{"compound": "NaMgBO3", "space_group": "C2/c", "method": "r2SCAN", "mean coefficient of linear thermal expansion at 100 K [×10⁻⁶ K⁻¹]": 7.8, "mean coefficient of linear thermal expansion at 200 K [×10⁻⁶ K⁻¹]": 13.6, "mean coefficient of linear thermal expansion at 300 K [×10⁻⁶ K⁻¹]": 15.8, "mean coefficient of linear thermal expansion at 400 K [×10⁻⁶ K⁻¹]": 16.9}
{"compound": "W", "space_group": "Im-3m", "experiment": "linear thermal expansion coefficient 4.5 10⁻⁶/K (298 K, CRC Handbook value)", "method": "r2SCAN", "mean coefficient of linear thermal expansion at 100 K [×10⁻⁶ K⁻¹]": 2.8, "mean coefficient of linear thermal expansion at 200 K [×10⁻⁶ K⁻¹]": 3.9, "mean coefficient of linear thermal expansion at 300 K [×10⁻⁶ K⁻¹]": 4.2, "mean coefficient of linear thermal expansion at 400 K [×10⁻⁶ K⁻¹]": 4.3, "mean coefficient of linear thermal expansion at 500 K [×10⁻⁶ K⁻¹]": 4.4, "mean coefficient of linear thermal expansion at 700 K [×10⁻⁶ K⁻¹]": 4.4}
{"compound": "luzonite AlGa3As4", "space_group": "P-43m", "method": "r2SCAN", "mean coefficient of linear thermal expansion at 100 K [×10⁻⁶ K⁻¹]": 2.4, "mean coefficient of linear thermal expansion at 200 K [×10⁻⁶ K⁻¹]": 5.1, "mean coefficient of linear thermal expansion at 300 K [×10⁻⁶ K⁻¹]": 6.0, "mean coefficient of linear thermal expansion at 400 K [×10⁻⁶ K⁻¹]": 6.4, "mean coefficient of linear thermal expansion at 500 K [×10⁻⁶ K⁻¹]": 6.5, "mean coefficient of linear thermal expansion at 700 K [×10⁻⁶ K⁻¹]": 6.7}
{"compound": "CuTi5Sb2", "space_group": "I4/mcm", "method": "r2SCAN", "mean coefficient of linear thermal expansion at 100 K [×10⁻⁶ K⁻¹]": 7.4, "mean coefficient of linear thermal expansion at 200 K [×10⁻⁶ K⁻¹]": 10.7, "mean coefficient of linear thermal expansion at 300 K [×10⁻⁶ K⁻¹]": 11.6, "mean coefficient of linear thermal expansion at 400 K [×10⁻⁶ K⁻¹]": 12.0, "mean coefficient of linear thermal expansion at 500 K [×10⁻⁶ K⁻¹]": 12.2, "mean coefficient of linear thermal expansion at 700 K [×10⁻⁶ K⁻¹]": 12.4}
{"compound": "Al3CuP2Se2", "space_group": "P-4m2", "method": "r2SCAN", "mean coefficient of linear thermal expansion at 100 K [×10⁻⁶ K⁻¹]": 1.9, "mean coefficient of linear thermal expansion at 200 K [×10⁻⁶ K⁻¹]": 4.7, "mean coefficient of linear thermal expansion at 300 K [×10⁻⁶ K⁻¹]": 5.9, "mean coefficient of linear thermal expansion at 400 K [×10⁻⁶ K⁻¹]": 6.4, "mean coefficient of linear thermal expansion at 500 K [×10⁻⁶ K⁻¹]": 6.6, "mean coefficient of linear thermal expansion at 700 K [×10⁻⁶ K⁻¹]": 6.9}